Ba2Sn3S8 in C2/m; r2SCAN; shear modulus G 12 GPa; Young's modulus E 34 GPa
VCr₂Te₄ in C2/m, monoclinic; r2SCAN; computed band gap with SOC 0.00 eV
CuSnAsTe in R3m; PBEsol; θD^el 201.0 K
Pt₃Li₄Si in R32, rhombohedral, conduction electrons; HSE06 + SOC; S at carrier concentration 1e+18 cm⁻³ and T = 600 K 3 μV K⁻¹; S at carrier concentration 1e+19 cm⁻³ and T = 600 K 3 μV K⁻¹; S at carrier concentration 1e+20 cm⁻³ and T = 600 K 3 μV K⁻¹; S at carrier concentration 1e+21 cm⁻³ and T = 600 K 3 μV K⁻¹
P63/mmc Mo2GaC(0001) on I41/a CaMoO4(101); r2SCAN+rVV10 (remark: this method failed a lab check: work of separation); W_sep 1.34 J m-2
CaPdB₂O₆ in R3̄, rhombohedral, T = 600 K; r2SCAN; heat-carrier mean free path (median) 23 nm; median phonon group velocity (heat-carrying modes) 3.7 km s⁻¹; median relaxation time τ of the heat carriers 5.2 ps
In₅ZnSe₈ in F4̄3m, cubic; r2SCAN+rVV10; shear modulus G 15.2 GPa; Young's modulus E 42.0 GPa; Poisson's ratio 0.38; ρ_calc 5.84 g/cm3; K 60.8 GPa; AU 2.0
Sr₄As₂BrI in R3̄m, rhombohedral; r2SCAN; minimum optical phonon frequency ω_min at the Γ point (imaginary modes negative) 34.64 cm-1; mean high-frequency relative permittivity 5.185; zero-frequency electronic refractive index (directional average) 2.277
RbLiUCl6 in P-31c; HSE06; computed Eg^dir 3.31 eV
Ti₂Lu₂O₇ in C2/m, monoclinic, T = 300 K; r2SCAN; heat-carrier mean free path (median) 43 nm; median phonon group velocity (heat-carrying modes) 2.7 km s⁻¹; median relaxation time τ of the heat carriers 15 ps
NiC2O4 in P21/c; r2SCAN+U; vibrational Helmholtz energy A_vib at 50 K 117 meV/atom; vibrational Helmholtz energy A_vib at 100 K 116 meV/atom; vibrational Helmholtz energy A_vib at 200 K 110 meV/atom; vibrational Helmholtz energy A_vib at 298 K 98 meV/atom; vibrational Helmholtz energy A_vib at 600 K 34 meV/atom; vibrational Helmholtz energy A_vib at 1000 K -98 meV/atom
orthorhombic PtSi in Pnma, orthorhombic; HSE06+D3; cell volume per atom 14.3 Å³ per atom; vs experimental value: volume 14.79 Å³/atom (diffraction)
SrErCuS3 in Cmcm, (001) surface, ending in half a plane of SrCuS over S; r2SCAN (remark: 4f levels left out); computed surface band gap 1.13 eV
SnRhBa in P2₁/c, monoclinic; r2SCAN; computed VBM–CBM gap 0.00 eV
ZrNiPtZn in F-43m; r2SCAN; perceptual lightness L* 70; a* value -1; b* -5; C* 5
MgIn2SiO6 in R3; WC; computed Eg^dir 2.111 eV
CaTi2O4-type Al₂MgO₄, conduction electrons; r2SCAN + SOC; S at carrier concentration 1e+18 cm⁻³ and T = 900 K -514 μV K⁻¹; S at carrier concentration 1e+19 cm⁻³ and T = 900 K -318 μV K⁻¹; S at carrier concentration 1e+20 cm⁻³ and T = 900 K -140 μV K⁻¹
Ga₂Y₃ in P4/mbm, tetragonal; r2SCAN; perceptual lightness L* 76; a* value 5; b* 17; C* 18
In₃BP₃As in Amm2, orthorhombic; PET-MAD-S 1.6 (machine-learned potential); formation energy per atom -0.14 eV per atom
Mg3SSe2 in Immm, +1% biaxial strain in the (001) plane; LDA; computed Eg^dir 1.971 eV
PtAsS in P2₁3, cubic, constrained to the PtSbS lattice; LAK; DOS near EF (about ±0.4 eV) 0.477 states/eV per atom
BiMg2O2(AsO4) in Cmcm, holes; r2SCAN + SOC; S at carrier concentration 1e+18 cm⁻³ and T = 600 K 800 μV K⁻¹; S at carrier concentration 1e+19 cm⁻³ and T = 600 K 602 μV K⁻¹; S at carrier concentration 1e+20 cm⁻³ and T = 600 K 404 μV K⁻¹; S at carrier concentration 1e+21 cm⁻³ and T = 600 K 208 μV K⁻¹
RuTe₂O₆ in P2₁/c, monoclinic; r2SCAN; Te–O nearest-neighbor distance 1.89 angstrom; Ru–O nearest-neighbor distance 1.96 angstrom
GeS in Cmcm, orthorhombic; r2SCAN+rVV10; formation energy per atom -0.27 eV per atom; vs experimental value: GeS (Pnma): formation enthalpy -69 kJ/mol (298 K)